Computed values

huanzalaite (MgWO4) / LDA (remark: of the electrons alone, at long wavelengths) / n: 2.11 / birefringence Δn: 0.227 [measured: refractive index = 2.2027 (at 633 nm, greatest principal value, prism coupler)]
LiAlTiO4 (space group Imma) / HSEsol, of the electrons alone, at long wavelengths / n: 1.918 / birefringence Δn: 0.278
KI (space group Fm-3m) / BLYP (remark: of the electrons alone, at long wavelengths) / n: 1.64 / birefringence Δn: 0.000 [measured: refractive index = 1.7184 (cubic, at 405 nm)]
Rh2Si3Te3 (space group R-3) / HSEsol, of the electrons alone, at long wavelengths / n: 3.924 / birefringence Δn: 0.017
alpha-SnS / HSE06 (remark: of the electrons alone, at long wavelengths) / n: 3.34 / birefringence Δn: 0.236 [measured: SnS (Pnma): refractive index = 3.6 (single crystal, doped, infrared reflectivity)]